1. chromium sulfur bromide in Pmmn, sheet, layer count 2: HSE06 calculated E<sub>g</sub> 1.81 eV; vs expt.: CrSBr (Pmmn): optical gap = 1.32 eV (film, 7 layers, 4 K, micro-photoluminescence)
2. In<sub>2</sub>PdLi in Fm-3m: r2SCAN atomic volume 17.6 Å³ per atom
3. PtIrFeMn in P4mm: PBE E<sub>f</sub> -0.24 eV/atom
4. strontium squarate in I-4m2: r2SCAN theoretical density 2.67 g cm⁻³, E<sub>compound</sub> − E<sub>competing</sub> phases 459 meV per atom, cohesive energy (E<sub>coh</sub>) 5.98 eV/atom
5. ZnAsO<sub>2</sub>Br in P1: HSE06+D3 E<sub>f</sub> -1.20 eV/atom
6. NbRhBa<sub>2</sub>O<sub>6</sub> in P-6m2: r2SCAN net magnetization 0.00 μB per atom
7. W<sub>2</sub>KO<sub>6</sub> in Fm-3m: r2SCAN, quasi-harmonic to first order r2SCAN-calculated average linear thermal expansivity at T = 300 K 4.5 ×10⁻⁶ K⁻¹, average linear thermal expansion coefficient from 300 to 1000 K calculated with r2SCAN 5.7 ×10⁻⁶ K⁻¹, mode-averaged Grüneisen parameter at 300 K calculated with the r²SCAN functional 1.30, constant-volume thermal pressure coefficient at 300 K from the r2SCAN functional 3.20 MPa/K
8. SiHCl in Pnma: r2SCAN+rVV10 theoretical density 1.66 g cm⁻³, cohesive energy (E<sub>coh</sub>) 3.37 eV/atom
9. LaBa<sub>2</sub>P<sub>2</sub> in P-3m1: PBE net magnetization 0.00 μB per atom
10. copper alloyed with 0.088% zirconium and having 150 nm grains with Σ5(310) boundaries: PBE with saddles grain-interior solute concentration 0.011 at%, energy change upon segregation ΔE<sub>seg</sub> -1.63 eV, log10 lifetime (h) 6.39
11. Rh<sub>2</sub>CoGeO<sub>6</sub> in R3: r2SCAN+U E<sub>f</sub> -1.27 eV/atom
12. SnBrF<sub>3</sub> in P4/nmm: HSE06 calculated E<sub>g</sub> 2.74 eV
13. Bi<sub>6</sub>O<sub>7</sub>Se<sub>2</sub> in C2: r2SCAN+D4 theoretical density 9.01 g cm⁻³, E<sub>compound</sub> − E<sub>competing</sub> phases 72 meV per atom
14. rocksalt scandium monoantimonide, pressurized to 1.5 GPa: PET-OMAD-S (machine-learned potential) bulk modulus K 77 GPa; vs expt.: ScSb (Fm-3m): bulk modulus = 58 GPa (powder, synchrotron X-ray diffraction under pressure)
15. CsAs<sub>4</sub>O<sub>6</sub>Cl in R-3m: DD-r2SCANH with spin-orbit coupling E<sub>g</sub>^dir − E<sub>g</sub> (DD-r2SCANH) 0.09 eV
16. Hf<sub>3</sub>S<sub>5</sub>Te, point defect Bi<sub>Te</sub> in a sheet, site fraction 1/4: HSE06 calculated HOMO-LUMO energy gap ΔE<sub>HL</sub> 0.453 eV, total spin magnetic moment of the cell 1 μB, maximum site-projected spin moment 0.310 μB
17. Na3VSe4 in P-421c: PBE theoretical density 3.54 g cm⁻³, E<sub>compound</sub> − E<sub>competing</sub> phases -34 meV per atom, cohesive energy (E<sub>coh</sub>) 3.30 eV/atom
18. hafnium zirconate in C2/m, sheet, layer count 2: PET-OMat-S+D3(BJ) (machine-learned potential) cleaving energy 0.46 J/m2
19. ZnRh<sub>3</sub>La<sub>2</sub> in R-3m: isotropic Eliashberg theory in PBEsol isotropic Migdal–Eliashberg critical temperature 1.2 K
20. YCu in Pm-3m: PET-OMAD-S (machine-learned potential) (remark: without LO-TO splitting) ω<sub>max</sub>(Γ) 145 1/cm
21. TlCuZrS3 in Cmcm: r2SCAN E<sub>f</sub> -1.18 eV/atom
22. MoSrRa<sub>2</sub>O<sub>6</sub> in C2/m: r2SCAN net magnetization 0.00 μB per atom
23. Hg2BO3 in C2/m: the Bethe-Salpeter equation (on r2SCAN's bands) Bethe-Salpeter binding energy E<sub>b</sub> of the first singlet exciton 0.591 eV, splitting between the lowest singlet and the lowest bright exciton 232 meV, total oscillator strength per unit volume of the lowest-energy bright exciton 0.32 per nm³, polarization-maximized oscillator strength of the lowest bright excitonic transition 0.9 per nm³, singlet–triplet energy gap ΔE<sub>ST</sub> 207.3 meV
24. PdLi in P-6m2: PBE theoretical density 6.67 g cm⁻³, E<sub>compound</sub> − E<sub>competing</sub> phases -106 meV per atom, cohesive energy (E<sub>coh</sub>) 3.10 eV/atom, density of states at the Fermi level 0.31 per eV per atom
25. CaMgCu2P2 in P-3m1: r2SCAN atomic volume 16.7 Å³ per atom
26. Li<sub>5</sub>NBr<sub>2</sub> in Immm: r2SCAN+rVV10 ⁷Li quadrupolar coupling constant 0.734 MHz
27. InMgLi in I4mm, wavelength: 800, thickness: 10: PBEsol, from the optical spectrum free-carrier plasma energy 6.35 eV
28. Ni<sub>3</sub>Ta<sub>2</sub> in P4/mmm: r2SCAN atomic volume 13.4 Å³ per atom
29. SnSi<sub>3</sub>O<sub>8</sub> in Cmmm, uniaxial [100] strain of +2.4%: PBEsol atomic volume 9.0 Å³ per atom
30. PtZrGe in F-43m, biaxially strained by +2% in the (111) plane, cell otherwise fixed: SCAN calculated lowest direct bandgap 1.617 eV
31. ZnCa<sub>2</sub>P<sub>2</sub> in Pmmn: r2SCAN theoretical density 3.14 g cm⁻³, cohesive energy (E<sub>coh</sub>) 3.61 eV/atom
32. Al<sub>3</sub>NiAg in P3m1: PET-OMat-S (machine-learned potential) atomic volume 15.7 Å³ per atom